Formula	Space group	Case	Method	Remark	Result	experiment
Pr1 S6 Y3(3 0 -1) surface	P21/m, monoclinic	top layer S, then 2 S, from the bulk band edges	r2SCAN	4f levels left out	surface ionisation energy 6.31 eV	-
monoclinic yttrium(III) oxide	-	-	r2SCAN	-	per-atom electron population of the occupied Y(4d) states 1.2; barycentre of the filled part of the Y 4d band referenced to the valence band edge Ev -2.09 eV; per-atom electron population of the occupied O(2p) states 4.9; barycentre of the filled part of the O 2p band referenced to the valence band edge Ev -1.50 eV	-
L10 PdAu	P4/mmm	-	MACE-MPA-0 (machine-learned potential)	-	relative energy vs. R-3m ordering -23.29 meV atom⁻¹	-
calcioaravaipaite (Ca2PbAlF9)	-	-	r2SCAN+rVV10	-	energy above the ground-state hull 0.0 meV atom⁻¹; cohesive energy per atom 5.28 eV/atom; theoretical density 4.79 g/cc; formation energy with SOC -3.767 eV/atom	-
Ca1 Hf4 Se8	R-3m, rhombohedral	-	r2SCAN+rVV10	-	per-atom electron population of the occupied Hf(5d) states 2.8; per-atom electron population of the occupied Se(4p) states 4.6; DOS-weighted average of E − EF over occupied Se 4p states -4.01 eV	-
Cd4OS3	Pmn21	-	r2SCAN+rVV10	-	theoretical density 5.20 g/cc; energy relative to the most stable decomposition products 44 meV atom⁻¹; cohesive energy per atom 3.05 eV/atom	-
Ti5CrGa2	P-4m2	-	r2SCAN	-	Ti 3d contribution to N(EF) in states per eV per Ti atom 1.11; Cr 3d contribution to N(EF) in states per eV per Cr atom 0.59; Ga 4s contribution to N(EF) in states per eV per Ga atom 0.019; Ga 4p contribution to N(EF) in states per eV per Ga atom 0.21	-
ordered InTe0.4Se0.2S0.4(11-20) surface	R-3m, rhombohedral	6.2 Å film	HSE06	doubtful: it includes the strain energy of another functional's geometry	surface formation energy 0.20 J/m^2	-
Ag1 Al1 Zn3	Cm, monoclinic	-	r2SCAN	-	lightness (L*) 92; CIELAB red-green coordinate a* -1; color parameter b* 4; C* (CIELAB color) 4	-
Ag4 Cu1 F7	P-1, triclinic	-	r2SCAN+U	-	formation energy per atom -1.38 eV/atom	-
Al1 Fe5 Zn2	I4/mmm, tetragonal	-	r2SCAN	-	main component Vzz of the EFG tensor at Zn -3.98 ×10²¹ V/m²; EFG asymmetry parameter η at the Zn site 0.00; abs(CQ) for Zn 11.7 MHz; highest Zn NQR frequency 3.52 MHz; main component Vzz of the EFG tensor at Al -0.35 ×10²¹ V/m²; EFG asymmetry parameter η at the Al site 0.00	-
Ba2 K1 O10 Ta3	P4/mmm, tetragonal	-	r2SCAN	-	per-atom electron population of the occupied O(2p) states 5.0; barycentre of the filled part of the O 2p band referenced to the valence band edge Ev -2.08 eV	-
Mo1 Nb1 Pt1 Ti1	F-43m, cubic	-	PBEsol	without LO-TO splitting	highest optical phonon frequency at Γ 228 1/cm	-
La3 O8 Se2 Ti3	P21/m, monoclinic	-	r2SCAN+U	-	per-atom electron population of the occupied O(2p) states 4.8; barycentre of the filled part of the O 2p band referenced to the valence band edge Ev -4.79 eV; per-atom electron population of the occupied Se(4p) states 4.7; barycentre of the filled part of the Se 4p band referenced to the valence band edge Ev -2.25 eV	-
Ca2Pt2AsP	Pmc21	-	r2SCAN	-	Drude plasma frequency 0.71 eV; vF,rms 2.30 ×10⁵ m/s; figure of merit ρ0λ 233 ×10⁻¹⁶ Ω m²; minimum plasma frequency 0.69 eV; Drude plasma energy (maximum over directions) 0.74 eV; electrical resistivity times electron mean free path (ρ·λ) for transport along the best axis 216 ×10⁻¹⁶ Ω m²	-
C26H28CdN4O8(1 0 -1) surface	P-1, triclinic	top layer H (out of HO), then H (out of CH3), C, CH, C (out of CH), H (out of CH), C, CH2 (out of CH3), O, H, CH, O (out of HO) and CH4N	r2SCAN+rVV10	-	isotropic surface stress f (tensile positive) 0.1 N/m	-
CaMnSi2O6	C2/c	-	r2SCAN+U	-	bulk modulus B0 107 GPa	bulk modulus 97.3 GPa (single crystal, high-pressure single-crystal X-ray diffraction)
Cs4U2V2O13	Pmmn	-	r2SCAN shifted to the HSE06 gap	-	photon energy at which the direct absorption coefficient reaches 1 μm⁻¹ 4.34 eV; calculated offset of the absorption onset above the band gap 0.37 eV; photon energy at which the direct absorption coefficient reaches 10 μm⁻¹ 4.44 eV; absorption coefficient at 589 nm from direct transitions 0.00 per μm; photovoltaic efficiency limit of a 0.5 μm film from direct optical transitions 0.0 %	-
NaPu2Cl8	P-1	-	r2SCAN+U	-	volume 28.9 Å³ per atom	-
Cu1 Ni15 Sn4	P4/mmm, tetragonal	-	r2SCAN	-	formation energy per atom -0.08 eV/atom	-
Mg4ZnS5	R-3m	-	AM05	-	electron effective mass m* 0.35 m₀	-
Hf1 Pt4 Sb4 Zr2	I-42m, tetragonal	at 300 K	r2SCAN	-	cubic-to-harmonic force ratio in percent at classical thermal displacements 14; percentage contribution of four-phonon processes to the scattering of heat-carrying phonons 3; percent of lattice heat conduction due to interband phonon tunneling 1	-
AgRe gate on a-HfO2	-	-	r2SCAN with HSE06 band edges	a learned potential made the glass; doubtful	hole Schottky barrier 3.976 eV	-
As1 Ca1 Cl3 Sr2	P4/mmm, tetragonal	-	r2SCAN+rVV10	-	energy separation ΔE to the next valence band 0.00 eV	-
Rb5SbO5	C2	-	r2SCAN	-	calculated electronic band gap 1.79 eV	-
amorphous Si52Al35Y13 oxynitride with 15% N	-	-	r2SCAN with HSE06's shift	a learned potential made the glass	calculated Tauc gap 5.498 eV; refractive index at a wavelength of 633 nm 1.706	-
C13H14BN3O	P1	-	r2SCAN+rVV10 shifted to the HSE06 gap	-	589 nm refractive index for polarization 19° off the c-axis 1.56; real part of the refractive index at 589 nm with the electric field 34° off the a axis 1.72; index of refraction at 29° to the b-axis for a wavelength of 589 nm 1.77	-
Cu7 Ni4 Rh1	P-1, triclinic	-	r2SCAN	-	density of states at the Fermi level 0.69 per eV per atom	-
Ge1 In1 Ti2	P4/mmm, tetragonal	-	vdW-DF2	-	volume 18.9 Å³ per atom	-
Al1 In2	I4/mcm, tetragonal	-	HSE06	-	volume 23.7 Å³ per atom	-
lutetium oxide chloride (LuOCl)	R-3m, rhombohedral	-	r2SCAN+rVV10 shifted to the HSE06 gap	-	ordinary refractive index at 589 nm 1.93; c-axis refractive index at 589 nm 1.90	-
Ga2 Mg2 Pt1	C2/m, monoclinic	-	r2SCAN	-	width of the hyperbolic region 0.00 eV; ⟨ε2^inter⟩ (800–2500 nm) 42	-